MACE-MPA-0 (machine-learned potential) run on ScCoBC in Pmm2, 3 + 3 superlattice finished: enthalpy of formation = -0.34 eV/atom
HSE06 hybrid DFT run on Pd2GeSi in P4mm (remark: doubtful: it includes the strain energy of another functional's geometry) finished: enthalpy of formation = -0.55 eV/atom
r²SCAN+rVV10 run on Y2NiN2 in I4/mmm finished: enthalpy of formation = -1.54 eV/atom
r2SCAN meta-GGA run on MgCuAgAl in #216 finished: enthalpy of formation = -0.14 eV/atom
r2SCAN meta-GGA run on Mg12PdCu6 in #204 finished: enthalpy of formation = -0.08 eV/atom
DFT (PBEsol) run on Mn5Rh in P4/mmm finished: enthalpy of formation = 0.07 eV/atom
DFT (PBEsol) run on CsSrP in #129 finished: enthalpy of formation = -0.74 eV/atom
r²SCAN+U run on Sr2CrNpO6 in #2 finished: enthalpy of formation = -3.09 eV/atom
optB86b-vdW run on trinickel tellurate in #146 finished: enthalpy of formation = -0.93 eV/atom [experiment: formation enthalpy -1265 kJ/mol (powder, 298 K, transpiration vapour pressure)]
r²SCAN+rVV10 run on Cs2NaPbBr5 in #36 finished: enthalpy of formation = -1.65 eV/atom
DFT-LDA run on NaYIn2Br6 in R3 finished: enthalpy of formation = -1.56 eV/atom
PET-OMat-S (machine-learned potential) run on Ti2GaSn in I-4m2 finished: enthalpy of formation = -0.36 eV/atom
HSE06 hybrid DFT run on Li3Mg2NbO6 in #70 finished: enthalpy of formation = -2.60 eV/atom
r2SCAN meta-GGA run on Pa2Co4GaP3 in #115 finished: enthalpy of formation = -0.88 eV/atom
r²SCAN+rVV10 run on Ba4TiSb4 in #137 finished: enthalpy of formation = -1.15 eV/atom
r2SCAN meta-GGA run on Mn2CoGeC in #123 finished: enthalpy of formation = 0.02 eV/atom
r²SCAN+U run on InVO3 in Pnma finished: enthalpy of formation = -2.17 eV/atom
r2SCAN meta-GGA run on NaPt4Cd8 in I4/mmm finished: enthalpy of formation = -0.36 eV/atom
r²SCAN+U run on Ba2VF8 in C2/m finished: enthalpy of formation = -3.71 eV/atom
PET-OMat-S (machine-learned potential) run on Cu2MnSiS3Te in #8 (remark: not the ground state) finished: enthalpy of formation = -0.39 eV/atom
r2SCAN meta-GGA run on YCo12B6 in #166 finished: enthalpy of formation = -0.25 eV/atom
DFT-LDA run on defect chalcopyrite cadmium indium telluride in #82 finished: enthalpy of formation = -0.31 eV/atom
r2SCAN meta-GGA run on CsNi3Sc12Ge3Te12 in #189 finished: enthalpy of formation = -1.26 eV/atom
SevenNet-0 (machine-learned potential) run on NbRuCo2 in I4/mmm (remark: doubtful: it relaxed to a cell whose proportions differ from the given one's by over 8%) finished: enthalpy of formation = -0.10 eV/atom